DFT results

We ran r2SCAN meta-GGA on HfTi$_2$SnC in No. 123 and found that its log moment slope with log volume is 3.09 and its hydrostatic bulk modulus is 150 GPa. We ran r2SCAN meta-GGA on LiPd$_7$ in No. 225 and found that its log moment slope with log volume is 4.89 and its hydrostatic bulk modulus is 160 GPa. We ran r2SCAN meta-GGA on HfNbV$_4$ in No. 216 and found that its log moment slope with log volume is 6.78 and its hydrostatic bulk modulus is 159 GPa. When EuPd$_3$S$_4$ in No. 223 is calculated with r2SCAN meta-GGA, the log moment slope with log volume is 0.04 and the hydrostatic bulk modulus is 106 GPa. In experiments on EuPd3S4 (cubic, charge-ordered NaPt3O4-derived, Pm-3), the bulk modulus is 103.5 GPa (300 K, synchrotron powder XRD). We ran r2SCAN meta-GGA on MoMn3B4 in Pm and found that its log moment slope with log volume is 1.31 and its hydrostatic bulk modulus is 239 GPa. We ran r2SCAN meta-GGA on MnPt$_6$In in No. 225 and found that its log moment slope with log volume is 0.36 and its hydrostatic bulk modulus is 220 GPa. When ZrCo4Sn6 in I-42m is calculated with r2SCAN meta-GGA, the log moment slope with log volume is 3.28 and the hydrostatic bulk modulus is 118 GPa. We ran r2SCAN meta-GGA on YbTaO4 in C2/c and found that its log moment slope with log volume is 0.01 and its hydrostatic bulk modulus is 167 GPa.